Computed values

MACE-MPA-0 (machine-learned potential) gives Ge2SnO4 (C2/m) a GH of 19.61 GPa, a modulus of elasticity (Hill average) of 52.90 GPa, a Voigt-Reuss-Hill Poisson ratio ν_VRH of 0.349, a polycrystalline longitudinal sound velocity of 4.013 km/s, a S-wave velocity of the polycrystalline material of 1.933 km/s and a Debye temperature from elastic constants of 263.4 K.

r2SCAN+U predicts that Sr2Y2Cu2O7 (Ima2) has an E_hull of 75 meV atom⁻¹ and a crystal density of 5.57 g/cm^3.

DFT (LDA) predicts that SiGe7 (P-4m2) has a lowest optical phonon frequency at Γ (imaginary shown as negative) of 67.73 cm-1.

PBEsol+DMFT predicts that S2Se6V3W (P3m1) has a largest persistent d-electron local moment in the paramagnet of 0.584 μ_B, a highest instantaneous on-site magnetic moment of the d electrons of 1.862 μ_B and an effective mass enhancement of 1.556.

DFT-r2SCAN predicts that Cu4F12KLi3 (C2/m) has a hole effective mass at 6° from the normal to the bc plane of 2.5 m_0, a hole eff. mass (b direction) of 5.1 m_0 and a hole eff. mass (6° from c) of 6.3 m_0.

DFT-r2SCAN predicts that B6Sc2Zr (P6/mmm) has an elastic shear modulus of 217 GPa, a tensile modulus of 485 GPa, a Poisson's ratio of 0.12, a crystal density of 4.48 g/cm^3, a bulk modulus of elasticity of 211 GPa and a universal elastic anisotropy index of 0.08.

r2SCAN+rVV10 predicts that orthorhombic CsCuO(110) on a trigonal BaMg2As2(0001) substrate has a W_sep of 0.494 J m⁻², a minimum distance across the interface d_min of 1.98 angstrom and an interface dipole of -2.53 eV.

r2SCAN+rVV10 predicts that Nb2Se6W (C2/m) has an absorptive part of the interband relative permittivity at 3 eV of 6.0 and an absorptive part of the interband relative permittivity at 5 eV of 11.

an estimate of Ce³⁺'s light (r2SCAN+U ΔSCF and a learned potential's force constants, scaled to measurement) gives barium zinc orthosilicate (P63) an estimated Ce³⁺ 5d→4f emission energy of 3.60 eV.

r2SCAN + spin-orbit coupling predicts that holes in CdSnAsP (Cc) (remark: The undoped crystal's own electrons and holes change the coefficient by 10 μV/K or more up to 10¹⁸ per cm³ at 600 K and up to 10¹⁹ at 900 K, and the second set's often at heavier doping and lower temperature too. Those values, of which some even have their sign reversed, hang on the gap, and on giving electrons and holes the same relaxation time. r2SCAN usually makes a gap too narrow. HSE06 gives these bands a gap of 0.74 eV) has an absolute Seebeck coefficient S(T = 900 K) at doping level N = 1e+18 cm⁻³ of -59 uV/K, an absolute Seebeck coefficient S(T = 900 K) at doping level N = 1e+19 cm⁻³ of 387 uV/K, an absolute Seebeck coefficient S(T = 900 K) at doping level N = 1e+20 cm⁻³ of 266 uV/K and an absolute Seebeck coefficient S(T = 900 K) at doping level N = 1e+21 cm⁻³ of 117 uV/K.

AM05 gives a neutral vacancy on the Nb sublattice (VNb) in Al5Co4Nb (P4/mmm) (40-atom supercell) a density of states within about 0.4 eV of the Fermi energy of 0.506 states/eV per atom.

DFT-r2SCAN predicts that LaPd5Sc4 (P4/mmm) has a per-atom electron population of the occupied Pd(4d) states of 9.3 and an occupied Pd 4d band center relative to the Fermi level of -3.61 eV.

DFT (LDA) predicts that a Mg3YZn3(0001) slab (P63/m) (11.4 Å thick film) has a density of states within about 0.2 eV of the Fermi energy of 0.594 states/eV per atom.

DFT-r2SCAN predicts that N3SiTi4 (P63/mmc) has a Ti 3d contribution to N(EF) in states per eV per Ti atom of 0.71, a Si 3p contribution to N(EF) in states per eV per Si atom of 0.24 and a N 2p contribution to N(EF) in states per eV per N atom of 0.11.

DFT-r2SCAN predicts that a MgMo2Si2(110) slab (P4/mbm) (Mo termination above Si) has a work function φ of 3.7 eV.

DFT-HSE06 predicts that an O5Ti2Y(021) slab (Pmmn) (O (out of TiO) termination above O, Ti (out of TiO) and O, from the bulk band edges) has a conduction band minimum below the vacuum level of 4.7 eV.

DFT-r2SCAN predicts that BiC2LiO6 (R-3) has an E_f of -1.6 eV per atom.

DFT-PBEsol predicts that an AsIr2O6(001) slab (C2/m) has a work function φ of 5.3 eV.

r2SCAN+rVV10 gives amorphous Ge33In11Te56 (remark: a learned potential made the glass; this method failed its lab check; its conductivities tend to be low) an Allen-Feldman thermal conductivity at room temperature of 0.152 W m⁻¹ K⁻¹ and a coefficient of thermal diffusivity at room temperature of 0.121 mm²/s.

LDA+SOC predicts that Nb2AlMo (Fm-3m) has a density of states within about 0.2 eV of the Fermi energy of 1.067 states/eV per atom and a mean Fermi speed of 3.014 10⁵ m/s.

DFT-r2SCAN gives CGaY3 (Pm-3m) a width of the spectral range with hyperbolic behavior of 0.00 eV, a metric chroma (C*) of 8, a lightness in CIE L*a*b* colour space of 73, a CIELAB a* of 3, a colour coordinate b* of -7 and a total solar absorptance of a smooth, flat surface of 54 %.

DFT-r2SCAN gives Na at an interstitial site (Na_i) in glassy O0.6667Ge0.3333 (averaged over sites) (remark: the same calculation in HSE06 failed its lab check; a learned potential made the glass; only 1 of 6 sites gave a value) an E(0/+) - E_VBM of 3.94 eV.

r2SCAN+rVV10 predicts that silicon monotelluride (Cmc21) (absolute temperature 600 K) has a median mean free path Λ of thermal energy carriers of 12 nm, a median group speed of heat-conducting phonon modes of 2.1 km/s and a median relaxation time of heat-carrying phonons of 6.8 ps.

r2SCAN+rVV10 predicts that C14H10Br2HgN4S2 (C2/c) has an effective electron mass along a* of 7.7 m_0, an electron effective mass along c of 13 m_0 and a me*[010] of 14 m_0.

r2SCAN+SOC gives AuBa2In3 (Cm) (under 4 GPa) an atomic volume of 28 Å^3/atom.

r2SCAN+rVV10 and r2SCAN gives pyrite-type CdSe2 (Pa-3) a Froehlich coupling parameter of the electron polaron of 0.885, an electron polaron stabilization energy of 16 meV, a polaron effective mass m*p (electron) of 0.53 m_0, a Fröhlich polaron coupling constant for holes of 1.01, a h⁺ polaron binding energy of 19 meV and an effective mass of the hole polaron of 0.60 m_0.

r2SCAN shifted to the HSE06 gap gives sodium dichromate (P-1) a refractive index at 589 nm in a direction 50° from the a axis of 1.95, a principal refractive index at 589 nm (axis inclined 40° to c) of 2.06 and an index of refraction at 31° to the b-axis for a wavelength of 589 nm of 2.08.

Experiment gives CoGeMn (Pnma) a saturation moment per atom of 1.387 μB (polycrystal, 5 K, SQUID magnetometry). DFT-r2SCAN predicts that CoGeMn (P4/nmm) has a net magnetic moment μ of 0.0 μ_B/atom.

DFT (LDA) predicts that GaInSeTe (P3m1) has an E_f of -0.4 eV per atom.

r2SCAN with HSE06 band edges gives N-site C (CN) in Al11NO15 (P1) (in the growth regime where the defect forms most readily) a defect formation energy ΔHD,q (q = 0, EF = EV) of 2.53 eV and a defect formation energy ΔHD,q (q = -1, EF = EV) of 5.82 eV.

r2SCAN shifted to the HSE06 gap gives AcBe2H8Li (P-3) a refractive index extrapolated to infinite wavelength of 1.89, a high-frequency dielectric constant of 3.57, a n(589 nm) of 1.94, an optical anisotropy Δn in the long-wavelength limit of 0.007, a birefringence at a wavelength of 589 nm of 0.004 and an Abbe coefficient of 25.

DFT-r2SCAN gives Cu3SeTaTe3 (R3m) (remark: signs depend on the cell's orientation) a d22 (SHG) of 29.5 pm/V, a d33 (SHG) of -14.3 pm/V and a d31 (SHG) of 6.66 pm/V.